Calculated properties

According to r2SCAN+rVV10, Mg2Zr5O12 (space group P-1) has a magnetic moment of 0.00 μB per atom.
According to DFT (r2SCAN), Rb2K3AtO6 (space group C2/m) has a volume of 18.7 Å³ per atom.
According to DFT (r2SCAN), V6IrPd (space group Pm-3) (remark: metallic, and in good metals electrons carry most of the heat) has a bulk over shear modulus of 2.17, a longitudinal sound speed of 6.38 km/s, a transverse sound speed of 3.41 km/s, a mean sound speed of 3.81 km/s, a Debye temperature of 476 K and a minimum lattice thermal conductivity of 1.3 W/(m K).
According to hybrid DFT (HSE06), Sn3PS4Cl3 (space group R3) has a calculated band gap of 3.11 eV.
At the DFT (PBEsol) level, MgAl2O4 spinel (space group Fd-3m) (+1.2% uniaxial strain along [111]) shows a lowest optical phonon at the zone centre (negative if imaginary) of 249.6 cm⁻¹, a mean electronic relative permittivity of 3.123, a long-wavelength refractive index (mean over directions) of 1.767 and a birefringence (extraordinary less ordinary index) of 0.007. Experiment gives unstrained MgAl2O4 (Fd-3m) an electronic permittivity of 2.77 (300 K, infrared reflectance). Experiment gives unstrained MgAl2O4 (spinel, Fd-3m) a refractive index of 1.72 (visible light).
At the DFT (r2SCAN) level, LiSrAsO4 (space group P61) shows a bulk modulus of 67 GPa.
According to hybrid DFT (HSE06), Ta3HfO8 (space group Cmmm) (remark: doubtful: it includes the strain energy of another functional's geometry) has an energy relative to the I4/mmm order of -2.793 meV/atom.
At the DFT (r2SCAN) level, NiRh4Ir7 (space group P-1) shows a field gradient Vzz (Ni) of -1.01 ×10²¹ V/m², a quadrupole coupling size (Ni) of 3.94 MHz and a highest NQR line (Ni) of 1.99 MHz.
According to PBEsol+DMFT at 600 K with a fixed double counting, paramagnetic, Ti2Nb7S14 (space group Cmcm) (double counting: fixed, bands: pbesol, kelvin: 600) has a paramagnet's gap by DMFT of 0.0 eV, a mass enhancement by DMFT of 2.35, an electronic heat capacity coefficient γ by DMFT, per formula unit of 91.6 mJ/(mol K²), a paramagnet's largest lasting local moment along one axis by DMFT of 0.79 μB and a largest instantaneous local moment along one axis by DMFT of 1.67 μB.
According to r2SCAN+rVV10, C6H4ClIO2S (space group P21/c) has a calculated least direct gap of 3.12 eV and a calculated band gap with spin-orbit coupling of 2.99 eV.
At the DFT (r2SCAN) level, LaMg2VN4 (space group Pmn21) shows a vibrational free energy (50 K) of 72 meV/atom, a vibrational free energy (100 K) of 70 meV/atom, a vibrational free energy (200 K) of 62 meV/atom, a vibrational free energy (298 K) of 47 meV/atom, a vibrational free energy (600 K) of -34 meV/atom and a vibrational free energy (1000 K) of -196 meV/atom.
At the r2SCAN+rVV10 level, a film of SiO2(110) [I-42d] on rhombohedral NaYS2(10-14), coincidence cell 2 shows a shortest distance across of 2.11 Å.
According to HSE06@PBE, KLaSn2O6 (space group I-42m) (-1% (001) biaxial strain) has a calculated smallest direct gap of 3.515 eV.
At the r2SCAN+rVV10 level, ordered CdTe0.2S0.8 (space group R3m) shows an electrons per atom (filled shells, Cd 4d) of 10, a band centre from the valence band top (filled shells, Cd 4d) of -8.84 eV, an electrons per atom (filled shells, Te 5s) of 1.9, a band centre from the valence band top (filled shells, Te 5s) of -11.15 eV, an electrons per atom (filled shells, Te 5p) of 5.1 and a band centre from the valence band top (filled shells, Te 5p) of -2.35 eV.
According to DFT (r2SCAN), Y2PdAl (space group Fm-3m) has a volume of 22.9 Å³ per atom.
According to hybrid DFT (HSE06), SrCeBr6 (space group C2/m) has a calculated least direct gap of 2.43 eV, a calculated band gap with spin-orbit coupling of 2.24 eV and a calculated least direct gap with spin-orbit coupling of 2.24 eV.
At the DFT (r2SCAN) level, Cu4ZrSe4 (space group I-42m) shows an elastic constant (C11) of 104 GPa, an elastic constant (C12) of 43.2 GPa, an elastic constant (C13) of 51.7 GPa, an elastic constant (C33) of 101 GPa, an elastic constant (C44) of 31.9 GPa and an elastic constant (C66) of 40.2 GPa.
At the DFT (r2SCAN) level, Sr12Sn4N3 (space group P4/mmm) shows a states at the Fermi level of 0.56 per eV per atom.
According to DFT (r2SCAN), Ga2GeO4F2 (space group Pnma) has a highest polar longitudinal frequency of 856 cm-1.
According to r2SCAN+rVV10 with HSE06 band edges, F on Te's site in Cd4Te3Se (space group P-43m) has a transition level above valence band (+1/-1) of 1.19 eV and a transition level below conduction band (+1/-1) of 0.25 eV.
At the r2SCAN+rVV10 level, a film of cubic InP(110) on cubic InAs(110) shows a work of separation of 1.51 J/m², a shortest distance across of 2.56 Å and an interface dipole of 0.12 eV.
According to hybrid DFT (HSE06), the phosphorus-vacancy pair (PSi–VSi) in β-SiC (remark: P_Si–v_Si can rearrange into a lower defect; another spin is within 0.1 eV) has a net spin moment (charge 0) of 3 μB.
According to r2SCAN+rVV10, C8H9IO2 (space group Cmc21) has an energy above hull of 241 meV/atom, a cohesive energy of 4.66 eV/atom, a density of 2.04 g/cm³ and a formation energy with spin-orbit coupling of -0.166 eV/atom.
According to DFT (r2SCAN), LaScGe2O7 (space group C2) (at 600 K) has a frequency below which heat is carried in 100 nm grains (50%) of 74 cm-1 and a frequency below which heat is carried in 100 nm grains (90%) of 343 cm-1.